## SrZnOTe in P212121
r²SCAN results
volume: 23 Å³ per atom

## CuIn3P2Te2 in P-4m2
PET-MAD-S 1.6+D3(BJ) (machine-learned potential) results
volume: 27 Å³ per atom

## Mo2VSe2Te4 in P3m1, +1% biaxial strain in the (0001) plane
vdW-DF2 results
volume: 28 Å³ per atom

## ZrNiAl5 intermetallic in P4/mmm
r²SCAN results
volume: 16 Å³ per atom

## Sr2Y2Au2SeS5 in Pm
r²SCAN results
volume: 24 Å³ per atom

## Ti7P2S2 in Imm2
r²SCAN results
volume: 15 Å³ per atom

## K3LuNb2O8 in P-3m1
SevenNet-0 (machine-learned potential) results
volume: 18 Å³ per atom

## Ag8In3Bi in R3m
HSE results
volume: 21 Å³ per atom

## Au4Sn intermetallic in R-3m
r2SCAN+rVV10 results
volume: 20 Å³ per atom

## Ga3AlNAs3 in R3m
GFN1-xTB (tight binding) results
volume: 21 Å³ per atom

## AgCuAlInTe4 in I-4
MACE-MPA-0 (machine-learned potential) results
volume: 31 Å³ per atom

## C11b Cr2Al, uniaxial strain ∥ [100]: +2%
PET-OMat-S (machine-learned potential) results
volume: 13 Å³ per atom

## rhenium aluminum germanide Re6AlGe in Pm-3
HISS results
volume: 14 Å³ per atom

## C20H17N3O3 in P1, 4 GPa
HSE06+D3 results
volume: 8 Å³ per atom
expt.: C20H17N3O3 (P1) at ambient pressure: volume = 10.45 Å³/atom (293 K, diffraction)

## FePd5Ag2 intermetallic in I4/mmm
r²SCAN results
volume: 15 Å³ per atom

## LaInHgS3 in Cmcm, +1% uniaxial strain along [100]
r²SCAN results
volume: 28 Å³ per atom

## NaYbSiO4 in Pnma
r²SCAN results
volume: 13 Å³ per atom

## manganese ruthenium zinc nitride Mn2RuZnN in P4/mmm
r²SCAN results
volume: 12 Å³ per atom

## MnAgAuGa intermetallic in P-4m2
r²SCAN results
volume: 16 Å³ per atom

## MnGeAs2 in I-42d
rVV10 results
volume: 24 Å³ per atom

## Ca3Ag2Ga intermetallic in P4/mmm, biaxial ε_∥ = +2%, (100) plane
PET-MAD-S 1.6 (machine-learned potential) results
volume: 25 Å³ per atom

## cadmium scandium neptunium oxide CdScNpO6 in P-31c
r²SCAN results
volume: 14 Å³ per atom

## CuAl2-type FeGe2
MACE-MPA-0 (a learned potential that was trained on PBE), at its own relaxed structure and not DFT's results
volume: 15 Å³ per atom

## cesium nickel copper hydride CsNiCuH6 in P312
r²SCAN results
volume: 12 Å³ per atom